{"formula": "orthorhombic Sr2ScGaS5", "sg": "Cmc21, orthorhombic", "xc": "r2SCAN", "electron–LO-phonon coupling constant α_e": 1.98, "electron polaron binding energy E_p [meV]": 68, "electron-polaron mass m_pol [mₑ]": 0.97, "Fröhlich coupling constant α for holes": 2.56, "hole polaron binding energy [meV]": 90}
{"formula": "Fr2CrS2", "sg": "Ibam", "xc": "r2SCAN", "T_MF [K]": 662, "Curie–Weiss temperature [K]": -720, "total magnon bandwidth W_mag [meV]": 85, "highest magnon speed [km/s]": 42}
{"formula": "orthorhombic Ca3Mn2O7", "sg": "Cmc21, orthorhombic", "xc": "r²SCAN+U", "calculated E_gap [eV]": 1.6, "measured": "band gap 1.29 eV (polycrystal, 295 K, diffuse reflectance)"}
{"formula": "monoclinic YSc3Se6", "sg": "P21/m, monoclinic", "case": "Mg_Y, growth conditions giving the lowest defect formation energy", "xc": "r²SCAN with HSE06 band edges", "defect formation enthalpy with the Fermi energy at midgap [eV]": 0.62}
{"formula": "monoclinic C4H6S3", "sg": "P21/c, monoclinic", "xc": "r²SCAN+rVV10 shifted to the HSE06 gap", "direct-transition absorption onset at α = 1 × 10⁴ cm⁻¹ [eV]": 3.41, "calculated offset of the absorption onset above the band gap [eV]": 0.09, "direct-transition absorption onset at α = 10 × 10⁴ cm⁻¹ [eV]": 3.55, "direct-transition absorption coefficient α(589 nm) [per μm]": 0.00, "ideal solar conversion efficiency of a 0.5 micron thick PV cell without phonon-assisted absorption [%]": 1.6}
{"formula": "hexagonal PaPtBe", "sg": "P63/mmc, hexagonal", "xc": "r2SCAN", "average Bader volume of Pa [Å^3]": 19.6, "average Bader volume of Pt [Å^3]": 29.0, "average Bader volume of Be [Å^3]": 4.3}
{"formula": "tetragonal YPt5Sb", "sg": "P4/mmm, tetragonal", "xc": "r2SCAN", "(1/ρ)(dρ/dT) at 300 K [% per K]": 0.35, "volume resistivity at 77 K [uOhm cm]": 3.5, "ρ_wire (8 nm, 300 K, best of three axes) [uOhm cm]": 49, "current-weighted electron mean free path at 300 K [nm]": 33, "Drude relaxation time at 300 K [fs]": 36, "Wiedemann–Franz estimate of κ_e at T = 300 K [W/(m K)]": 43}
{"formula": "monoclinic calcium metaniobate", "sg": "C2/m, monoclinic", "case": "constrained to the SrNb2O6 lattice", "xc": "LDA", "calculated E_g^dir [eV]": 3.641}
{"formula": "orthorhombic barium magnesium fluoride", "sg": "Cmc21, orthorhombic", "xc": "DD-r²SCANH with spin-orbit coupling", "calculated E_gap [eV]": 12.6, "measured": "optical gap 9.5 eV (absorption onset from transmission and excitation spectra)"}
{"formula": "tetragonal Ti8In", "sg": "I4/mmm, tetragonal", "xc": "revTPSS", "calculated E_gap [eV]": 0.0}
{"formula": "tetragonal Cs3MnCl5", "sg": "I4/mcm, tetragonal", "xc": "r2SCAN", "formation enthalpy [eV per atom]": -2.1}
{"formula": "triclinic C15H11FO", "sg": "P-1, triclinic", "xc": "r²SCAN+rVV10", "formation energy relative to the convex hull [meV/atom]": 219, "atomization energy per atom [eV per atom]": 5.30, "theoretical density [g/cc]": 1.41}